{"formula": "La3PTe2", "sg": "P-3m1", "xc": "r²SCAN+rVV10", "permittivity at 633 nm (ε1)": 3.6, "permittivity at 633 nm (ε2)": 2.0}
{"formula": "C14 SrMg2", "sg": "No. 194", "xc": "DFT-r2SCAN", "superconducting temperature at other mu star (0.10) [K]": 0.00, "superconducting temperature at other mu star (0.16) [K]": 0.00}
{"formula": "SrCaYBiO6", "sg": "No. 2", "case": "(100) surface plane, O-terminated, with O and O beneath, from the bulk band edges", "xc": "DFT-HSE06", "surface ionization energy [eV]": 6.89}
{"formula": "Cs10Hf5O2F30", "sg": "No. 12", "xc": "r²SCAN+rVV10", "density [g/cm³]": 5.38, "energy above competing phases [meV/atom]": 113, "cohesive energy [eV/atom]": 5.06}
{"formula": "SrMg2Bi2", "sg": "No. 164", "case": "Sr-site vacancy, in the growth limit that most favours this defect", "xc": "r²SCAN+rVV10 with HSE06 band edges", "formation energy with Fermi level at valence band top (charge 0) [eV]": 1.67, "formation energy with Fermi level at valence band top (charge -1) [eV]": 1.69, "formation energy with Fermi level at valence band top (charge -2) [eV]": 1.78}
{"formula": "BaScSi", "sg": "P4/nmm", "case": "(001) surface", "xc": "r²SCAN+rVV10", "surface energy [J/m²]": 0.44}
{"formula": "NaGdAs2O7", "sg": "C2", "xc": "DFT-r2SCAN", "net moment [μB per atom]": 0.64}
{"formula": "La6Pt2C", "sg": "No. 14", "xc": "DFT-r2SCAN", "resistivity times mean free path along worst axis [×10⁻¹⁶ Ω m²]": 34.8, "spin polarisation of current [%]": 6}
{"formula": "β-InSe", "sg": "No. 194", "observed": "band gap 1.27 eV (300 K, optical absorption)", "xc": "DFT-HSE06", "calculated widest gap near the Fermi level [eV]": 1.260, "calculated gap between filled and empty levels [eV]": 1.260}
{"formula": "NbPS", "sg": "Immm", "xc": "PET-MAD-S 1.6 (machine-learned potential)", "energy of formation [eV per atom]": -0.97}
{"formula": "AgCu2PSe4", "sg": "I-42m", "case": "interstitial Cu", "xc": "r²SCAN with HSE06 band edges", "remark": "further charges may be stable", "zero phonon line (hole capture at charge -1) [eV]": 1.02, "relaxation energy (hole capture at charge -1) [eV]": 0.21, "mean phonon energy (hole capture at charge -1) [meV]": 18, "lower bound on the Huang Rhys factor (hole capture at charge -1)": 12.1, "classical barrier to nonradiative capture (hole capture at charge -1) [eV]": 0.77, "emission peak if radiative (hole capture at charge -1) [eV]": 0.81}
{"formula": "ZrNi4Sn", "sg": "F-43m", "xc": "DFT-r2SCAN", "bulk modulus [GPa]": 180}